crystal  symmetry  case  method  remark  result  experiment
Mg3ZnO4(111) slab  P4/mmm  terminated by half a plane of ZnO, with MgO beneath  r²SCAN  -  surface energy σ 1.34 J m-2  -
In2GaAlN4  Amm2  -  HSE  -  calculated band gap 1.88 eV  -
Mg2PdO4  Cmmm  -  HSE  -  unit cell dimension a 5.956 Å; b lattice parameter 8.470 Å; lattice parameter c 2.992 Å; D_calc 4.819 g cm⁻³; mean nearest-neighbour (NN) spacing 2.024 Å  -
Ag3GaAl2  P2_1/m  -  r²SCAN  -  ε2^inter(0.5 eV) 117; ε2^inter(0.75 eV) 88; ε2^inter(1 eV) 53; ε2^inter(1.25 eV) 38; ε2^inter(1.5 eV) 32; ε2^inter(2 eV) 29  -
BaTeF6  P-1  -  HSE  -  calculated band gap 5.64 eV  -
Zr2AgSn  P4/mmm  -  r²SCAN  -  volume per atom 21.0 A^3/atom  -
FrRbAg2Te2  P-3m1  at 4.5 GPa  HISS  -  minimum optical phonon frequency ω_min at the Γ point (imaginary modes negative) 49.73 1/cm  -
V2NiPd6  Fmmm  -  r²SCAN  -  stiffness coefficient c44 92.9 GPa; stiffness coefficient c55 107 GPa; stiffness coefficient c66 92.0 GPa  -
Ag4BiF8  R-3m  -  r²SCAN  -  volume per atom 18.3 A^3/atom  -
Fe2Pd7Pt2  P-1  -  r²SCAN  -  stiffness coefficient c11 309 GPa; stiffness coefficient c12 144 GPa; stiffness coefficient c13 143 GPa; stiffness coefficient c22 287 GPa; stiffness coefficient c23 158 GPa; stiffness coefficient c33 282 GPa  -
AgGaTe2 (110)/InGaSb2 (112) [zincblende (110)] heterointerface, fit 2  -  -  r2SCAN+rVV10  not checked against measurements  Ev(AgGaTe2) - Ev(InGaSb2) -0.41 eV; Ec(AgGaTe2) - Ec(InGaSb2) 0.35 eV  -
Sr2Cu3AgSn4  P-4m2  -  r²SCAN  -  DOS at EF with SOC 0.38 per eV per atom  -
PdSeI2  P-1  -  r2SCAN+rVV10  -  4d-projected electron count per Pd site in the occupied bands 9.0; VBM-referenced center of mass of the occupied Pd 4d partial DOS -2.50 eV; 4p-projected electron count per Se site in the occupied bands 4.1; VBM-referenced center of mass of the occupied Se 4p partial DOS -3.67 eV; 5p-projected electron count per I site in the occupied bands 5.1; VBM-referenced center of mass of the occupied I 5p partial DOS -2.33 eV  -
CsRbTiS3  C2/m  -  r2SCAN+rVV10  -  calculated band gap 1.74 eV  -
NbInSn  Cmcm  -  GGA-PBEsol  -  minimum optical phonon frequency ω_min at the Γ point (imaginary modes negative) 71.09 1/cm  -
Pd3Pt2Sb2  C2/m  -  r²SCAN  -  hyperbolic bandwidth 0.00 eV; interband ε2 averaged over 800–2500 nm 37  -
Mg4TiN4  P-1  temperature: 600 K  r²SCAN  -  κL along a 6.1 W/(m K); κph ∥ b 6.3 W/(m K); LTC along the c-axis 6.1 W/(m K)  -
CaY2InC  P4/mmm  -  OFR2  -  volume per atom 23.8 A^3/atom  -
Mn22AlC6  Fm-3m  -  r²SCAN  -  net spin moment 0.00 μB/atom  -
NH4RbBr2  I4_1/amd  -  r2SCAN shifted to the HSE06 gap  -  n⊥c (λ = 589 nm) 1.63; refractive index nc at 589 nm 1.61  -
AuAgSn  F-43m  -  PET-OMAD-S (machine-learned potential)  without LO-TO splitting  highest phonon wavenumber at q = 0 (without LO–TO splitting) 140 1/cm  -
Y2GeSe4  Fd-3m  -  r2SCAN+rVV10  -  stiffness coefficient c11 64.8 GPa; stiffness coefficient c12 45.5 GPa; stiffness coefficient c44 8.7 GPa  -
Cd4Te3S  Pmm2  temperature: 300 K  r2SCAN+rVV10  -  intragranular κ_lat along the a axis (grain size 100 nm) 1.9 W/(m K); intragrain lattice thermal conductivity along b for a grain size of 100 nm 1.6 W/(m K); phonon thermal conductivity in the c direction inside one 100 nm grain 1.4 W/(m K)  -
HZO (HfZrO4)  Pc  Sc_Hf–W_Hf, ordered arrangement of the alloy atoms  HSE  some electrons of Sc_Hf–W_Hf(-5) may be the host's own; shallow levels aren't counted  minimum stable defect charge q -5 e  -
Sc2C (01-11) on a MnTe (10-10) substrate  -  -  r2SCAN+rVV10  -  minimum atom–atom distance between film and substrate 2.96 Å; dipole-induced potential shift at the interface -1.24 eV  -
VPd12Te3  P4/mmm  -  r²SCAN  -  formation energy -0.19 eV/atom  -
VPd2  Immm  uniaxially strained by -1.6% along [001]  mBEEF  -  volume per atom 13.9 A^3/atom  unstrained VPd2 (Immm): volume = 14.18 Å³/atom (diffraction)
T2-MgAl2C2  P-3m1  N_C defect  HSE  -  (1+/0) level relative to the valence band maximum 2.48 eV; (1+/0) level's depth below the conduction band minimum 0.01 eV  -
Y3Cu2In4  C2/m  -  r²SCAN  -  ρλ along the worst axis 24.7 ×10⁻¹⁶ Ω m²  -
SrAg2In2  C2/m  -  r²SCAN  -  4d-projected electron count per Ag site in the occupied bands 9.8; centre of gravity of the occupied Ag 4d states with respect to the Fermi energy -5.12 eV; 5s-projected electron count per In site in the occupied bands 1.4; centre of gravity of the occupied In 5s states with respect to the Fermi energy -5.62 eV; 5p-projected electron count per In site in the occupied bands 2.6; centre of gravity of the occupied In 5p states with respect to the Fermi energy -2.29 eV  -
Ba12TiRu3O28  P1  -  r²SCAN  the magnetic order is undecided  max. atomic moment 0.68 μ_B; volume magnetization μ0M 0.07 T; energetic preference for ferromagnetism over the lowest-lying alternative ordering 1 meV per magnetic atom  -
SnPbTi2O6  Amm2  -  HSE  -  calculated minimum vertical band gap 2.634 eV  -